Simulation summary

At the HSE06 hybrid DFT level, ZnAl2Te4 (Ama2) shows a theoretical E_g^dir of 1.79 eV, a theoretical E_g (with SOC) of 1.56 eV, a ρ_calc of 4.80 g/cm3 and a signed distance to the hull of all other phases (positive above) of 17 meV/atom. In experiments on ZnAl2Te4 (phase not stated), the density is 4.95 g/cm³ (structure assignment uncertain).
According to r2SCAN meta-GGA, a neutral Sn-site vacancy (V_Sn) in SnS2 (Fd-3m, cubic) (Sn-rich) has a change in net magnetisation of 0.0 Bohr magnetons.
According to r2SCAN+rVV10, hexagonal Si3N4(10-10) deposited on cubic Si(100), fit 2 has a smallest cross-interface atomic separation of 1.82 Å.
At the r2SCAN+rVV10 level, KLiSrCl4 (P21/m, monoclinic) shows an EFG tensor eigenvalue V_zz for K of -0.86 ×10²¹ V/m², a potassium electric field gradient (EFG) asymmetry parameter of 0.63, an unsigned quadrupole coupling constant (QCC) of K of 1.26 MHz, a highest ν_NQR(K) of 0.671 MHz, an EFG tensor eigenvalue V_zz for Li of -0.047 ×10²¹ V/m² and a lithium electric field gradient (EFG) asymmetry parameter of 0.11.
At the r2SCAN+U and HSE06 level, Bi2MgMnO6 (R3) shows a static relative permittivity of 39.9.
According to rev-vdW-DF2, HfZr2S3Se3 (P3m1, trigonal) has an electron effective mass m* of 0.57 m₀.
According to r2SCAN meta-GGA, Al2AsP (I-42d) has a r²SCAN bandgap excluding SOC of 1.84 eV.
At the an estimate of Ce³⁺'s light (r2SCAN+U ΔSCF and a learned potential's force constants, scaled to measurement) level, Sr2PoTe (P4/nmm, tetragonal) shows a predicted energy of the 5d–4f luminescence of Ce³⁺ of 2.65 eV.
According to HSE06 hybrid DFT, Al on Zn's site in Ag2ZnSiSe4 (I-4) has a (+1/0) CTL above the VBM of 1.95 eV and a (+1/0) CTL below the CBM of 0.02 eV.
According to r2SCAN+D3(BJ)-ATM, Hf2In2N (R-3m, rhombohedral) has a density of states N(E) averaged over approximately E_F ± 0.2 eV of 0.356 states/eV per atom.
At the r2SCAN meta-GGA level, WP2 (C2/m) shows an intraband plasma frequency Ω_p of 2.9 eV, a v_F,rms of 0.45 ×10⁶ m/s, a density of states at the Fermi level for both spins of 0.24 per eV per atom, a λ of 0.37, a λ_tr of 0.38 and an energy below which phonons contribute 50% of the transport coupling constant λ_tr of 25 meV.
At the r2SCAN meta-GGA level, AmMoN3 (C2/c) shows a net spin moment with SOC of 5.84 μB per formula unit.
According to HSE06 hybrid DFT, CaLa3Rh4Sn8 (Cm, monoclinic) has a formation energy of -0.88 eV/atom.
According to r2SCAN meta-GGA, Co2NiP (I-4) has an electronic density of states at the Fermi level N(E_F) of 0.46 per eV per atom.
According to HSEsol, AgIn2AsS2 (I-4m2, tetragonal) has a static relative permittivity of 11.0.
At the MACE-MPA-0 (machine-learned potential) level, MnCo3Pd (Imm2, orthorhombic) (-2.4% biaxial strain in the (010) plane) shows a strain-induced change in total energy of 3.970 meV/atom and an average in-plane normal stress (+ tensile, − compressive) of -2.612 GPa.
According to r2SCAN meta-GGA, AgAu7Ga2 (I4/mmm, tetragonal) has an average interband dielectric loss factor ε″ over the 800–2500 nm band of 39.
According to r2SCAN meta-GGA, ZrTa3C4 (Pm-3m) (remark: metallic, and in good metals electrons carry most of the heat) has an electronic thermal conductivity from the Wiedemann–Franz law at 300 K of 35 W/m-K, a B/G of 1.40, a longitudinal elastic wave velocity (v_l) of 7.04 km/s, a transverse sound velocity of 4.26 km/s, an average speed of sound of 4.71 km/s, a Debye temperature T_D of 621 K and a κ_min of 1.7 W/m-K.
At the HSE06 hybrid DFT level, γ-CsPbI3 (Pnma) shows a theoretical bandgap energy of 3.25 eV.
According to r2SCAN meta-GGA, Mg6CuAg (I4/mmm) has an imaginary part of the dielectric constant due to interband transitions at 3 eV of 3.5 and an imaginary part of the dielectric constant due to interband transitions at 5 eV of 1.2.
According to r2SCAN+rVV10 with HSE06 band edges, Bi(0001) on top of ZnO(10−10) (wurtzite type) has a Schottky barrier to the conduction band of 0.35 eV.
At the HSE06 hybrid DFT level, RbAgYF5 (C2/c, monoclinic) shows a theoretical E_g^dir of 4.85 eV and a theoretical E_g (with SOC) of 4.78 eV.
At the r2SCAN meta-GGA level, Pd8SnAs2 (P-1, triclinic) shows a per-atom electron population of the occupied Pd(4d) states of 9.3, a centroid of the occupied Pd 4d PDOS (E_F = 0) of -2.92 eV, a per-atom electron population of the occupied Sn(5s) states of 1.4, a centroid of the occupied Sn 5s PDOS (E_F = 0) of -8.08 eV, a per-atom electron population of the occupied Sn(5p) states of 2.5 and a centroid of the occupied Sn 5p PDOS (E_F = 0) of -3.83 eV.
At the r2SCAN meta-GGA level, TlAgSe2 (Cmcm) shows an average volume per atom of 27.6 Å^3/atom. When TlAgSe2 (P-31m) is measured, the volume is 28.01 Å³/atom (diffraction).
According to B3LYP, rock-salt EuS (Fm-3m) has a static relative permittivity of 14.4. When EuS (Fm-3m) is measured, the static permittivity is 11.1.
According to r2SCAN+D3(BJ), an As atom occupying a S lattice site (As_S) (site 2 of 4) in ordered Hf0.5Ti0.5SSe (P3m1, trigonal) (1 in 12) has a lattice parameter a of 3.593 Å, a unit-cell edge length c of 23.55 Å, an average bond length at the dopant site (3 nearest neighbors) of 2.624 Å and a lattice volume change on a per-atom basis of -1.038 %.
At the r2SCAN meta-GGA level, the (010) surface of Al2SiO5 (Pnnm) (ending in AlO2 (out of AlO4) over half a plane of Si, 2 O (out of AlO4) and O) shows a surface formation energy of 1.44 J/m2.
At the r2SCAN meta-GGA level, CsMgSbBr6 (P312, trigonal) (at 6 GPa) shows a volume strain ε_V of -23.34 %.
According to r2SCAN meta-GGA, K2Li2NpO4 (C2/m, monoclinic) has an effective electron mass in the b direction of 4.0 m₀, a conduction-band effective mass at 18° from the c axis of 13 m₀ and an effective mass of electrons at an angle of 18° to the normal of the (100) plane of 29 m₀.
At the r2SCAN+rVV10 with HSE06 band edges level, F-43m GaAs(100) on I-42d ZnSnAs2(100), fit 3 (remark: not checked against measurements) shows a band offset VBM(film) − VBM(substrate) of -0.20 eV and a band offset CBM(film) − CBM(substrate) of 0.46 eV.
At the r2SCAN meta-GGA level, TaPdSi (Pnma, orthorhombic) shows a formation energy of -0.63 eV/atom.
At the r2SCAN meta-GGA level, Ca3Fe2N4 (Imm2) shows a modulus of elasticity in shear of 31.7 GPa, a Young's modulus E of 83.7 GPa, a negative ratio of transverse to axial strain of 0.32, a ρ_calc of 3.27 g/cm3, an incompressibility K of 70.9 GPa and a universal anisotropy index (5G_V/G_R + K_V/K_R − 6) of 0.75.